| crystal | symmetry | case | method | remark | result | lab value |
|---|---|---|---|---|---|---|
| Cu2CdSiSe4 | Pmn21 | P on Si's site | HSE06 hybrid DFT | - | (0/+) charge transition level above the VBM 1.13 eV; (0/+) charge transition level below the CBM 0.44 eV; (-/0) charge transition level above the VBM 1.17 eV; (-/0) charge transition level below the CBM 0.40 eV | - |
| HfTiMoAl | P4mm | - | r2SCAN meta-GGA | - | G 62.0 GPa; E 162 GPa; Poisson's ratio 0.31; crystallographic density Dx 8.35 g cm⁻³; B 139 GPa; universal anisotropy index A^U 0.06 | - |
| MnOF | C2 | - | r2SCAN+U | - | E_hull 31 meV per atom; crystallographic density Dx 4.60 g cm⁻³ | - |
| YAsTe | Pnma | (102)-oriented surface, outermost layer half a layer of As, subsurface Te, from the bulk band edges | HSE06 hybrid DFT | - | E_vac − E_CBM 4.96 eV | - |
| BaSrTa2O7 | Immm | neutral vacant O site, site 4h at 0 0.21 0.5, O-rich | r2SCAN meta-GGA | - | E_f (unrelaxed) 6.75 eV; change in net magnetic moment 0.0 μB | - |
| anatase TiO2 | I41/amd | - | r2SCAN meta-GGA | - | elastic stiffness c33 208.4 GPa; elastic stiffness c44 50.72 GPa; polycrystalline Poisson's ratio ν (Hill average) 0.355; polycrystalline longitudinal elastic wave velocity vl 8.541 km/s; transverse sound velocity vt of the polycrystalline aggregate 4.043 km/s; Debye temperature (elastic) 600.8 K | TiO2 (P42/mnm): longitudinal speed of sound 9.26 km/s (Voigt-Reuss-Hill average of measured elastic constants); TiO2 (phase not stated): Poisson's ratio 0.27; TiO2 (rutile, P42/mnm): transverse speed of sound 5.15 km/s (polycrystal), Debye temperature 784.4 K (298 K, from elastic constants, Hill average of single-crystal elastic constants, ultrasonic pulse) |
| half-Heusler NbIrGe | F-43m | electrons | HSE06+SOC | - | maximum PF/τ at 300 K 7.0 ×10¹⁰ W/(m K² s); maximum PF/τ at 600 K 23 ×10¹⁰ W/(m K² s); maximum PF/τ at 900 K 51 ×10¹⁰ W/(m K² s) | - |
| Mg3Cr4(PO4)6 | P-1 | - | r2SCAN+U | - | C11 341 GPa; C12 70.5 GPa; C13 70.0 GPa; C22 225 GPa; C23 102 GPa; C33 205 GPa | - |
| ScZn11 | I41/amd | - | r2SCAN meta-GGA | - | absorption cross section per particle volume (C_abs/V) for a small sphere immersed in water, 400 to 700 nm 7.3 μm²/μm³; absorption cross section per particle volume (C_abs/V) for a small sphere immersed in water, 700 to 1350 nm 3.2 μm²/μm³ | - |
| Zn3Rh3O8 | R-3m | - | r2SCAN meta-GGA | - | EFG Vzz (Rh) -3.92 ×10²¹ V/m²; electric field gradient asymmetry η at the rhodium nucleus 1 | - |
| KIrS2 | R-3m | - | HSE06 hybrid DFT | - | formation energy from the elements -0.88 eV per atom | - |
| D022 NbPd3 | I4/mmm | - | PET-MAD-S 1.6 (machine-learned potential) | - | volume per atom 15.3 Å³/atom | volume 14.90 Å³/atom (diffraction) |
| AgGa2Al2 | R-3m | - | r2SCAN meta-GGA | - | bare intraband plasma frequency ħω_p 9.32 eV; lowest of the three principal unscreened plasma energies 8.89 eV; lowest plasmon energy 13.24 eV; LSPR quality factor −ε′/ε″ (λ = 633 nm) 2.3; solar absorptivity of the opaque material 10 %; luminous transmittance T_lum for a 10 nm thin film 9 % | - |
| SrAlGaB2O7 | R3 | - | DFT (PBEsol) | - | average ε∞ 2.591; n_avg (long-wavelength limit, mean over directions) 1.610; birefringence (ne − no) -0.067 | - |
| CaEuPBr | R3m | - | HSE06 hybrid DFT | - | calculated energy gap 1.23 eV | - |
| Zn(NH3)CO3 | Pna2_1 | interstitial O | r2SCAN+rVV10 with HSE06 band edges | - | (-/0) charge transition level above the VBM 3.08 eV; (-/0) charge transition level below the CBM 2.72 eV; (2-/-) charge transition level above the VBM 3.10 eV; (2-/-) charge transition level below the CBM 2.70 eV | - |
| Au7P10I | P-31m | holes | r2SCAN+SOC | The undoped crystal's own electrons and holes change the coefficient by 10 μV/K or more up to 10¹⁸ per cm³ at 600 K and up to 10¹⁹ at 900 K, and the second set's often at heavier doping and lower temperature too. Those values, of which some even have their sign reversed, hang on the gap, and on giving electrons and holes the same relaxation time. r2SCAN usually makes a gap too narrow. HSE06 gives these bands a gap of 0.83 eV | S (900 K, doping 1e+18 cm⁻³) -125 μV K⁻¹; S (900 K, doping 1e+19 cm⁻³) 221 μV K⁻¹; S (900 K, doping 1e+20 cm⁻³) 308 μV K⁻¹; S (900 K, doping 1e+21 cm⁻³) 116 μV K⁻¹ | - |
| Cs8O3Cl2 | C2/m | - | r2SCAN+rVV10 | - | density-of-states mass of conduction electrons 0.46 m_e; electron effective density of states (Nc) at 300 K 7.8e+18 cm⁻³; E_CB2 − E_CB1 1.00 eV; effective mass of holes 8.4 m_e; mh* (DOS) 10 m_e; effective valence band density of states (300 K) 8.2e+20 cm⁻³ | - |
| KLiSi2O5 | P21 | holes | r2SCAN+SOC | The holes are so heavy that they may hop rather than move in bands, which the calculation assumes | S (900 K, doping 1e+18 cm⁻³) 862 μV K⁻¹; S (900 K, doping 1e+19 cm⁻³) 664 μV K⁻¹; S (900 K, doping 1e+20 cm⁻³) 465 μV K⁻¹; S (900 K, doping 1e+21 cm⁻³) 265 μV K⁻¹ | - |
| TaCu5Au4 | C2/m | - | AM05 | - | electronic DOS in a window of about ±0.2 eV centered on the Fermi energy 0.307 states/eV per atom | - |
| hcp Ni | P63/mmc | - | CHGNet 0.3.0 (machine-learned potential) | - | B0 224 GPa | Ni (Fm-3m): bulk modulus 177 GPa (polycrystal, 293 K, soft) |
| Cu3Bi | R-3m | - | DFT (PBEsol) | - | electronic DOS in a window of about ±0.4 eV centered on the Fermi energy 0.331 states/eV per atom; ΔE relative to P63/mmc -27.42 meV per atom | - |
| BaCoNbO5 | C2/c | - | r2SCAN+U | - | ⟨μ_spin(Co)⟩ including induced moments 4 μB | - |
| BaPt2Sn2 | P21/m | - | r2SCAN meta-GGA | - | B0 88 GPa | - |